First-principles data

When tetragonal AlBP2 (space group P-4m2) (+2% [100] uniaxial strain) is calculated with PET-OMAD-S (machine-learned potential), the volume is 15.9 Å³ per atom. When tetragonal SrZn2Ge2 (space group I4/mmm) is calculated with r²SCAN, the volume is 20.3 Å³ per atom. We ran GGA-PBEsol on body-centered cubic molybdenum (under biaxial strain of +0.8% in the (001) plane) and found that its volume is 15.5 Å³ per atom. In the lab, unstrained Mo (Im-3m) shows a volume of 15.58 Å³/atom (diffraction). When tetragonal Pr2Mn2O3Se2 (space group I4/mmm) is calculated with r²SCAN, the volume is 17.8 Å³ per atom. We ran r²SCAN+rVV10 on rhombohedral Rb2H (space group R-3m) and found that its volume is 43.5 Å³ per atom. When rhombohedral BAl3As4 (space group R3m) is calculated with GFN1-xTB (tight binding), the volume is 19.6 Å³ per atom. When monoclinic ordered Co3NiSi0.5Ge1.5 (space group Pm) is calculated with r²SCAN, the volume is 11.2 Å³ per atom. When gamma-CuI (space group F-43m) is calculated with r²SCAN, the volume is 27.3 Å³ per atom. As measured, it has a volume of 29.08 Å³/atom (diffraction). We ran rev-vdW-DF2 on rhombohedral Sn2SeBr2 (space group R-3m) and found that its volume is 31.3 Å³ per atom. We ran r²SCAN+rVV10 on Sc2BC2 (space group I4/mmm) and found that its volume is 11.8 Å³ per atom. We ran r²SCAN on NiAs-type SnCu and found that its volume is 18.6 Å³ per atom. In experiments on SnCu (P63/mmc), the volume is 19.33 Å³/atom (diffraction). We ran spline MEAM (force field) on diamond cubic silicon (1.5 GPa) and found that its volume is 19.7 Å³ per atom. As measured, Si (Fd-3m) at ambient pressure has a volume of 20.02 Å³/atom (298 K, diffraction). We ran GGA-PBE on monoclinic Y2Ge2O7 (yttrium pyrogermanate) (space group C2/m) and found that its volume is 14.5 Å³ per atom. In experiments on Y2Ge2O7 (P41212), the volume is 13.02 Å³/atom (diffraction). When tetragonal MgMnHf2N4 (space group I-4m2) is calculated with r²SCAN, the volume is 11.2 Å³ per atom. We ran r²SCAN on NbGa2 (space group P6/mmm) and found that its volume is 15.9 Å³ per atom. When cubic RaSeO3 (space group Pm-3m) is calculated with r²SCAN+rVV10, the volume is 14.1 Å³ per atom. When hexagonal GST-225 is calculated with GGA-PBE, the volume is 31.6 Å³ per atom. We ran r²SCAN on orthorhombic LaOsIrSi (space group Cmcm) and found that its volume is 19.3 Å³ per atom. When orthorhombic AcF3 (actinium trifluoride) (space group Pmmn) is calculated with GGA-PBEsol, the volume is 13.4 Å³ per atom. We ran r²SCAN+U on cubic Ac2CoGaO6 (space group Fm-3m) and found that its volume is 11.9 Å³ per atom. We ran r²SCAN on tetragonal Eu4Ti3O10 (space group I4/mmm) and found that its volume is 12.4 Å³ per atom. When rhombohedral BTO (space group R3m) (+1.5% [0001] uniaxial strain) is calculated with PET-MAD-S 1.6 (machine-learned potential), the volume is 13.2 Å³ per atom. When unstrained BaTiO3 (R3m) is measured, the volume is 12.84 Å³/atom (diffraction). When orthorhombic PuPdB2 (space group Pnma) is calculated with GGA-PBE, the volume is 13.4 Å³ per atom. We ran r²SCAN on anti-post-perovskite V3PN and found that its volume is 11.0 Å³ per atom. When rhombohedral NiMnO2 (space group R-3m) is calculated with r²SCAN+rVV10, the volume is 9.7 Å³ per atom. When tetragonal BaMgPt2 (space group I4/mcm) is calculated with r²SCAN, the volume is 23.0 Å³ per atom. We ran r²SCAN+rVV10 on trigonal BaPb2As2 (space group P-3m1) and found that its volume is 32.6 Å³ per atom. When triclinic Na2Zn2Ti2O7 (space group P1) is calculated with r²SCAN+U, the volume is 12.4 Å³ per atom. When hexagonal ScIrSn (space group P-62m) is calculated with r²SCAN, the volume is 18.9 Å³ per atom. When yavapaiite-type BaMo(PO4)2 is calculated with r²SCAN, the volume is 14.2 Å³ per atom. Experiment gives it a volume of 14.06 Å³/atom (diffraction). When tetragonal TiTaNb2N4 (space group P4mm) is calculated with r²SCAN, the volume is 10.4 Å³ per atom. We ran r²SCAN on hexagonal close-packed yttrium and found that its volume is 33.5 Å³ per atom. In the lab, it shows a volume of 33.01 Å³/atom (diffraction).